First-principles data

| Crystal | Symmetry | System | Functional | Remark | Result | experiment |
|---|---|---|---|---|---|---|
| HfVInC | #186 | - | r2SCAN | - | energy above the convex hull 68 meV atom⁻¹; cohesive energy Ec 5.83 eV per atom; DOS at the Fermi level 0.42 per eV per atom; γ_band 4.00 mJ/(mol K²); theoretical density 9.53 g/cc; ΔEf with SOC -0.572 eV per atom | - |
| Y2CoIrZn | #44 | - | r2SCAN | - | energy above the convex hull 43 meV atom⁻¹; cohesive energy Ec 4.84 eV per atom; DOS at the Fermi level 0.45 per eV per atom; γ_band 5.35 mJ/(mol K²); theoretical density 8.49 g/cc; ΔEf with SOC -0.520 eV per atom | - |
| Sc6Ga2N | #225 | - | PBEsol | - | lowest optical-branch frequency at the BZ center (negative for an imaginary mode) 84.41 1/cm; average linear thermal expansion coefficient at 300 K 11.05 ×10⁻⁶ K⁻¹; Grüneisen γ(300 K) 1.353; constant-pressure heat capacity at 300 K 210.33 J/(mol K); 298.15 K entropy 264.42 J/(mol K) | - |
| Os5Pt | Cmmm | - | r²SCAN, harmonic | - | edge wavenumber ratio ν_high/ν_low for the first gap in the r2SCAN lattice vibration spectrum (1 in the absence of a gap) 1; zero-point energy (r2SCAN) 26.6 meV atom⁻¹; vibrational entropy S_vib at 298 K (r2SCAN) 211.2 J/(mol K) | - |
| glassy Co67Si9B24 (at.%) | - | - | r2SCAN | a learned potential made the glass | vibrational entropy at 300 K 2.75 k_B per atom; zero-point energy (ZPE) 54.6 meV atom⁻¹ | - |
| CaLaAl2 | #38 | - | r2SCAN | - | energy above the convex hull 75 meV atom⁻¹; cohesive energy Ec 3.63 eV per atom; DOS at the Fermi level 0.85 per eV per atom; γ_band 8.00 mJ/(mol K²); theoretical density 3.29 g/cc | - |
| Fe2RhAu | Pmmm | - | r2SCAN | - | energy above the convex hull 114 meV atom⁻¹; cohesive energy Ec 4.58 eV per atom; DOS at the Fermi level 0.72 per eV per atom; γ_band 6.84 mJ/(mol K²); theoretical density 12.03 g/cc; ΔEf with SOC -0.047 eV per atom | - |
| Ti3VFe4Sb4 | #215 | double counting: fixed, bands: pbesol, kelvin: 600 | PBEsol+DMFT at 600 K with a fixed double counting | - | proportion of states on the magnetic ions at the poorer edge of the DMFT band gap, defined as 0 if the gap is absent or set by a broad band 0.00 %; electronic heat capacity coefficient by DMFT 104 mJ/(mol K²) | - |
| RbLaSeS | #160 | - | r²SCAN+rVV10 | - | vibrational contribution to the entropy at 50 K 24.0 J/(mol K); vibrational contribution to the entropy at 100 K 65.6 J/(mol K); vibrational contribution to the entropy at 200 K 124.4 J/(mol K); vibrational contribution to the entropy at 298 K 162.4 J/(mol K); vibrational contribution to the entropy at 600 K 230.8 J/(mol K); vibrational contribution to the entropy at 1000 K 281.6 J/(mol K) | - |
| m-HfO2 | - | - | PBEsol, harmonic, at constant volume | - | harmonic Cv(298 K) from PBEsol 56.7 J/(mol K) | heat capacity 60.3 J/(mol K) (298.15 K, evaluated compilation) |
| ScZrFe2Si2C | Cm | - | r2SCAN | - | energy above the convex hull 87 meV atom⁻¹; cohesive energy Ec 5.75 eV per atom; DOS at the Fermi level 0.41 per eV per atom; γ_band 6.79 mJ/(mol K²); theoretical density 5.50 g/cc | - |
| Ti3Ru2Ir | #139 | (001) in-plane biaxial strain of +1.2% | PBEsol+DMFT | - | Sommerfeld coefficient 12.066 mJ/(mol K²) | - |
| Sc3TiP2 | #194 | at 6 gigapascals | PBEsol+DMFT | - | Sommerfeld coefficient 7.476 mJ/(mol K²) | - |
| YScSb2 | #166 | - | PET-OMAD-S (machine-learned potential) | - | 298.15 K entropy 150.40 J/(mol K) | - |
| C48Si27H15N10 glass (mass density 2.221 g cm⁻³) | - | - | r²SCAN+rVV10 | a learned potential made the glass | vibrational entropy at 300 K 1.088 k_B per atom; zero-point energy (ZPE) 145 meV atom⁻¹ | - |
| Ti3OsIr | #99 | double counting: fixed, bands: r2scan, kelvin: 600 | r²SCAN+DMFT at 600 K with a fixed double counting | - | proportion of states on the magnetic ions at the poorer edge of the DMFT band gap, defined as 0 if the gap is absent or set by a broad band 0.00 %; electronic heat capacity coefficient by DMFT 4.5 mJ/(mol K²) | - |
| Y7Sn3C2 | I4/mmm | - | r2SCAN | - | energy above the convex hull 0.0 meV atom⁻¹; cohesive energy Ec 5.30 eV per atom; DOS at the Fermi level 0.37 per eV per atom; γ_band 10.4 mJ/(mol K²); theoretical density 5.55 g/cc; ΔEf with SOC -0.816 eV per atom | - |
| WMoGe4 | #65 | - | PBEsol+DMFT | - | Sommerfeld coefficient 3.126 mJ/(mol K²) | - |
| CuBSeS | #24 | - | r2SCAN | - | vibrational contribution to the entropy at 50 K 7.6 J/(mol K); vibrational contribution to the entropy at 100 K 27.6 J/(mol K); vibrational contribution to the entropy at 200 K 65.6 J/(mol K); vibrational contribution to the entropy at 298 K 95.6 J/(mol K); vibrational contribution to the entropy at 600 K 158.0 J/(mol K); vibrational contribution to the entropy at 1000 K 207.2 J/(mol K) | - |
| BaAg2BSe4 | #121 | - | r2SCAN | - | energy above the convex hull 4 meV atom⁻¹; cohesive energy Ec 3.75 eV per atom; DOS at the Fermi level 0.47 per eV per atom; γ_band 8.80 mJ/(mol K²); theoretical density 5.98 g/cc | - |
| La3YBi4 | #65 | - | r²SCAN+rVV10 | - | energy above the convex hull 11 meV atom⁻¹; cohesive energy Ec 4.66 eV per atom; DOS at the Fermi level 0.09 per eV per atom; γ_band 1.76 mJ/(mol K²); theoretical density 7.94 g/cc; ΔEf with SOC -1.242 eV per atom | - |
| LiCrP2O7 | #4 | - | r²SCAN+U | - | vibrational contribution to the entropy at 50 K 7 J/(mol K); vibrational contribution to the entropy at 100 K 31 J/(mol K); vibrational contribution to the entropy at 200 K 94 J/(mol K); vibrational contribution to the entropy at 298 K 154 J/(mol K); vibrational contribution to the entropy at 600 K 298 J/(mol K); vibrational contribution to the entropy at 1000 K 424 J/(mol K) | - |
| AgIn3Sn2 | #65 | - | r2SCAN | - | energy above the convex hull 135 meV atom⁻¹; cohesive energy Ec 2.66 eV per atom; DOS at the Fermi level 0.41 per eV per atom; γ_band 5.82 mJ/(mol K²); theoretical density 7.54 g/cc; ΔEf with SOC 0.105 eV per atom | - |
| Ni7GeAs2 | I4/mmm | - | PBEsol+DMFT | - | Sommerfeld coefficient 14.94 mJ/(mol K²) | - |
| BaCu(PO4)F | #19 | - | r2SCAN | - | vibrational contribution to the entropy at 50 K 16.0 J/(mol K); vibrational contribution to the entropy at 100 K 51.2 J/(mol K); vibrational contribution to the entropy at 200 K 118.4 J/(mol K); vibrational contribution to the entropy at 298 K 172.0 J/(mol K); vibrational contribution to the entropy at 600 K 286.4 J/(mol K); vibrational contribution to the entropy at 1000 K 381.6 J/(mol K) | - |
| YTiGe | I4/mmm | - | PBEsol+DMFT | - | Sommerfeld coefficient 16.047 mJ/(mol K²) | - |
| SrRh2B2N | #139 | - | r2SCAN | - | energy above the convex hull 0.0 meV atom⁻¹; cohesive energy Ec 5.84 eV per atom; DOS at the Fermi level 0.24 per eV per atom; γ_band 3.36 mJ/(mol K²); theoretical density 7.26 g/cc | - |
| Ba3Mg | #123 | - | r2SCAN | - | energy above the convex hull 10 meV atom⁻¹; cohesive energy Ec 1.98 eV per atom; DOS at the Fermi level 0.96 per eV per atom; γ_band 9.08 mJ/(mol K²); theoretical density 3.27 g/cc | - |
| VGe3S8 | #71 | - | PBEsol+DMFT | not the ground state | Sommerfeld coefficient 8.62 mJ/(mol K²) | - |
| Fe3CrV4O16 | #5 | - | a learned potential, harmonic, on a structure that the potential relaxed and DFT didn't | - | edge ratio ν_high/ν_low of the lowest-lying vibrational band gap predicted by an ML potential (1 for a gapless spectrum) 1.17; zero-point energy from a machine-learned potential 74.6 meV atom⁻¹; S_vib (298 K, MLIP) 434 J/(mol K) | - |
| CuCrSnS4 | #74 | - | r2SCAN | - | vibrational contribution to the entropy at 50 K 14.7 J/(mol K); vibrational contribution to the entropy at 100 K 53.2 J/(mol K); vibrational contribution to the entropy at 200 K 131.6 J/(mol K); vibrational contribution to the entropy at 298 K 190.4 J/(mol K); vibrational contribution to the entropy at 600 K 305.2 J/(mol K); vibrational contribution to the entropy at 1000 K 393.4 J/(mol K) | - |
| CaSnTeO6 | P312 | - | r2SCAN | - | isochoric molar heat capacity at 50 K 22.5 J/(mol K); isochoric molar heat capacity at 100 K 63.0 J/(mol K); isochoric molar heat capacity at 200 K 126.9 J/(mol K); isochoric molar heat capacity at 298 K 164.7 J/(mol K); isochoric molar heat capacity at 600 K 206.1 J/(mol K); isochoric molar heat capacity at 1000 K 217.8 J/(mol K) | - |